Calculated properties

- γ-TeO₂: HSE06 calculated smallest direct gap 4.470 eV [lab value: TeO2 (alpha-TeO2 (paratellurite), P41212): smallest direct gap = 3.79 eV (powder, diffuse reflectance spectroscopy)]